Computed values

Crystal, Symmetry, System, Functional, Result, expt.
KYbSiS4, "P21, monoclinic", -, r2SCAN meta-GGA, cell parameter a 6.398 angstrom; unit cell dimension b 6.619 angstrom; unit-cell parameter c 8.540 angstrom; β angle 107.35 degrees, "a = 6.316, b = 6.557, c = 8.571 Å (single crystal, 298 K, single-crystal X-ray diffraction, on the paper's own axes)"
CsC2O2, "C2/m, monoclinic", "ε_[010] = +1.2%, uniaxial", r2SCAN meta-GGA, cell parameter a 11.12 angstrom; unit cell dimension b 7.102 angstrom; unit-cell parameter c 4.781 angstrom; ρ_calc 3.325 g/cc; ⟨d_NN⟩ 1.612 angstrom; d_min(Cs–first shell) 3.056 angstrom, "CsC2O2 (C2/m): a = 11.177, b = 7.045, c = 4.742 Å (295 K, X-ray powder diffraction, on the paper's own axes)"
A-type Pr2O3, "P-3m1, trigonal", -, DFT (PBE), cell parameter a 3.897 angstrom; unit-cell parameter c 6.134 angstrom, "a = 3.86, c = 6.01 Å (D5_2 type)"
ScTiP2, "R-3m, rhombohedral", pressure: 10 GPa, r2SCAN meta-GGA, cell parameter a 3.534 angstrom; unit-cell parameter c 17.51 angstrom; ρ_calc 4.072 g/cc; ⟨d_NN⟩ 2.486 angstrom; d_min(Sc–first shell) 2.556 angstrom; maximum distance from Sc to its first-shell neighbors 2.556 angstrom, -
MoV3Se8, Pm, -, r2SCAN+rVV10, cell parameter a 5.784 angstrom; unit cell dimension b 3.323 angstrom; unit-cell parameter c 12.89 angstrom, -
Sc2Al, P63/mmc, -, DFT (PBE), cell parameter a 4.897 angstrom; unit-cell parameter c 6.165 angstrom, "a = 4.888, c = 6.166 Å (Ni2In type, powder, X-ray diffraction)"
TiCl4, "P21/c, monoclinic", -, rev-vdW-DF2, cell parameter a 9.648 angstrom; unit cell dimension b 6.452 angstrom; unit-cell parameter c 9.652 angstrom; β angle 102.12 degrees, -
In4HgSeTe2, "P2/m, monoclinic", pressure: 4 GPa, r2SCAN meta-GGA, cell parameter a 7.087 angstrom; unit cell dimension b 4.181 angstrom; unit-cell parameter c 7.468 angstrom; ρ_calc 7.877 g/cc; ⟨d_NN⟩ 2.911 angstrom; d_min(Se–first shell) 2.860 angstrom, -
Y3Ni2Ag3, "P-62m, hexagonal", -, r2SCAN meta-GGA, cell parameter a 7.198 angstrom; unit-cell parameter c 3.617 angstrom; ρ_calc 7.240 g/cc; ⟨d_NN⟩ 2.828 angstrom; average nearest-neighbor distance around Ni (CN = 9) 2.828 angstrom, -
C11b Cr2Al, I4/mmm, "Be substituting for Al, 1 in 9", r2SCAN meta-GGA, "cell parameter a 2.926 angstrom; unit-cell parameter c 8.537 angstrom; ⟨d_NN⟩ (dopant site, 14-fold coordination) 2.678 angstrom; relative change in volume per atom -1.339 %", -
HfMn4Zn, F-43m, -, DFT (PBEsol), cell parameter a 6.701 angstrom; ρ_calc 10.23 g/cc; ⟨d_NN⟩ 2.489 angstrom; average nearest-neighbor distance around Mn (CN = 6) 2.369 angstrom, -
Hf3Mn2Pd, "P4/mmm, tetragonal", -2% (110) biaxial strain, r2SCAN meta-GGA, cell parameter a 3.187 angstrom; unit-cell parameter c 9.407 angstrom; ρ_calc 13.07 g/cc; ⟨d_NN⟩ 2.664 angstrom; d_min(Hf–first shell) 2.615 angstrom; maximum distance from Hf to its first-shell neighbors 3.187 angstrom, -